DFT results

1. C<sub>12</sub>H<sub>15</sub>Cl<sub>2</sub>CoN<sub>4</sub>O (space group #2): HSE06 hybrid DFT calculated direct band gap 4.06 eV, calculated E<sub>gap</sub> with SO coupling 4.03 eV
2. NiMoO<sub>4</sub> (space group #63): GW (G0W0@r2SCAN) calculated direct band gap 4.13 eV, calculated E<sub>gap</sub> with SO coupling 4.10 eV, quasiparticle weight at the valence band maximum 0.67, renormalisation factor Z at the conduction-band minimum 0.69; vs measured: NiMoO4 (C2/m): smallest direct gap = 2.99 eV (single crystal, 295 K, optical absorption), band gap = 2.0 eV
3. BaEuAg<sub>2</sub>Se<sub>2</sub>F<sub>2</sub> (space group #99): HSE06 hybrid DFT calculated direct band gap 1.46 eV
4. SrTeO<sub>3</sub> (space group #15): r2SCANh calculated direct band gap 4.09 eV, theoretical density 4.64 g/cc, decomposition energy ΔE<sub>d</sub> (compound minus competing phases) 25 meV atom⁻¹; vs measured: SrTeO3 (phase not stated): density = 4.82 g/cm³
5. NaBaY(BO<sub>3</sub>)<sub>2</sub> (space group #148): HSE06 hybrid DFT calculated direct band gap 5.63 eV
6. PbInMoF<sub>6</sub> (space group #163): HSE06 hybrid DFT calculated direct band gap 3.16 eV
7. KIn<sub>3</sub>S<sub>5</sub> (space group #12): r2SCAN meta-GGA calculated direct band gap 2.11 eV
8. Sr<sub>3</sub>TaN<sub>3</sub> (space group #176): HSE06 hybrid DFT calculated direct band gap 1.52 eV, calculated E<sub>gap</sub> with SO coupling 1.47 eV, calculated minimum vertical band gap in the presence of SOC 1.52 eV